Compound	Space group	Case	Functional	Remark	Result	lab value
Hf2Sm2O5S2	I4/mmm, tetragonal	-	r²SCAN	-	average volume per atom 16.9 Å^3/atom	-
rubidium niobium selenide (RbNbSe3)	Cmc2_1, orthorhombic	(001) biaxial strain, ε = +2%	r²SCANh	-	calculated lowest direct bandgap 0.621 eV	-
tin niobium oxide (SnNb3O6)	P6_3/mcm, hexagonal	-	r²SCAN	-	unscreened plasma frequency 2.07 eV; rms band velocity at the Fermi level 3.08 ×10⁵ m/s; resistivity–mean free path product (ρλ) 39.6 ×10⁻¹⁶ Ω m²; minimum plasma frequency 0.22 eV; ħω_p (max) 2.53 eV; electrical resistivity times electron mean free path (ρ·λ) for transport along the best axis 26.5 ×10⁻¹⁶ Ω m²	-
BiSb	R3m	-	HSE06+D3	-	mass per unit volume 8.85 g cm⁻³	BiSb (R-3m): density 8.392 g/cm³ (284.15 K, specific gravity of Bi-Sb alloy)
C13H9ClN2O4	P-1, triclinic	-	r²SCAN+rVV10	-	energy above the ground-state hull 249 meV/atom; E_coh per atom 5.25 eV atom⁻¹; mass per unit volume 1.71 g cm⁻³	-
C18H17N3S2	P2_1, monoclinic	-	HSE06	-	calculated band-gap energy 3.14 eV	-
Au3In2Sn intermetallic	Immm, orthorhombic	-	r²SCAN	-	400–700 nm absorption cross section per volume of a sphere in water in the small-particle limit 6.7 μm²/μm³; 700–1350 nm absorption cross section per volume of a sphere in water in the small-particle limit 1.9 μm²/μm³	-
1T-TiSe2	-	-	vdW-DF3-opt2	-	average volume per atom 21.2 Å^3/atom	volume 21.60 Å³/atom (diffraction)
ordered In0.5Ga0.5P0.25Sb0.75	P3m1, trigonal	-2.4% biaxial strain parallel to (0001), zero out-of-plane strain	r²SCANh	doubtful	calculated lowest direct bandgap 0.222 eV	-
Rb2BaCdBr6	P21/c	-	r²SCAN+rVV10	-	formation energy per atom -1.84 eV atom⁻¹	-
YScB4	P6/mmm	-	r²SCAN	-	unscreened plasma frequency 5.18 eV; rms band velocity at the Fermi level 6.29 ×10⁵ m/s; resistivity–mean free path product (ρλ) 11.7 ×10⁻¹⁶ Ω m²; minimum plasma frequency 4.73 eV; ħω_p (max) 5.39 eV; electrical resistivity times electron mean free path (ρ·λ) for transport along the best axis 10.6 ×10⁻¹⁶ Ω m²	-
FeTa2O6	P42/mnm	-	r²SCAN+U shifted to the HSE06 gap	-	n(E ⊥ c) at 589 nm 2.30; refractive index for 589 nm light polarised parallel to the c-axis 2.39	refractive index 2.27 (tapiolite, single crystal, at 589 nm, in the basal plane), refractive index 2.42 (tapiolite, single crystal, at 671 nm, along c, natural mineral)